Computed values

Sr3Mg2Au3In (Amm2) by DFT-r2SCAN → cell volume per atom 26.4 Å³/atom
TaPd6Al (P4/mmm), -1% uniaxial strain along [001] by SG4 → cell volume per atom 14.5 Å³/atom
ZrNb3Zn (P4mm) by DFT-PBEsol → cell volume per atom 17.7 Å³/atom
BaLa2Ir (R-3m), (0001)-plane biaxial strain: -0.5% by DFT-r2SCAN → cell volume per atom 41.1 Å³/atom
CeAu2Si2 (I4/mmm) by PET-OMat-S (machine-learned potential) → cell volume per atom 19.4 Å³/atom; vs experiment: volume = 18.89 Å³/atom (diffraction)
Hf4Ni3Ir (Pm) by DFT-r2SCAN → cell volume per atom 16.6 Å³/atom
Ga2IrO6 (C2) by DFT-HSE06 → cell volume per atom 10.2 Å³/atom
CaMg3In2 (C2/m) by DFT-r2SCAN → cell volume per atom 25.1 Å³/atom
Y2NbRu2 (C2/c) by DFT-r2SCAN → cell volume per atom 21.4 Å³/atom
La7Ru2Sn2 (Imm2) by DFT-r2SCAN → cell volume per atom 30.9 Å³/atom
EuCu4As2 (R-3m) by DFT-r2SCAN → cell volume per atom 16.2 Å³/atom; vs experiment: volume = 16.71 Å³/atom (diffraction)
InAlPSb (P222_1) by PET-OMAD-S (machine-learned potential) → cell volume per atom 26.9 Å³/atom
Sr12Cu6In (Im-3) by DFT-r2SCAN → cell volume per atom 35.2 Å³/atom
MoB4 (P6_3/mmc) by DFT-HSE06 → cell volume per atom 8.1 Å³/atom
Y2ScInN4 (P4/mmm) by DFT-PBEsol → cell volume per atom 13.2 Å³/atom
InNbS4 (P1), ISPIN = 1 by r2SCAN+rVV10 → cell volume per atom 22.1 Å³/atom
(NO2)2Zr4(NO3)(PO4)2F11 (P1) by DFT-r2SCAN → cell volume per atom 19.5 Å³/atom
Sn3Pb3S2Te4 (Pm), -0.5% uniaxial strain along [100] by PET-OMat-S (machine-learned potential) → cell volume per atom 31.9 Å³/atom
Zr2Ga2Al (P4/mbm) by DFT-r2SCAN → cell volume per atom 18.3 Å³/atom
Ca3Au4In4 (Immm) by DFT-r2SCAN → cell volume per atom 23.8 Å³/atom
Rb2HfF6 (P-3m1) by DFT-r2SCAN → cell volume per atom 17.1 Å³/atom; vs experiment: volume = 17.43 Å³/atom (diffraction)
La2SbSe (C2/m) by r2SCAN+SOC → cell volume per atom 31.8 Å³/atom
Tl3GdP2S8 (P2_1) by r2SCAN+rVV10 → cell volume per atom 25.0 Å³/atom
geikielite (MgTiO3) (R-3) by BLYP → cell volume per atom 10.8 Å³/atom; vs experiment: volume = 10.26 Å³/atom (diffraction)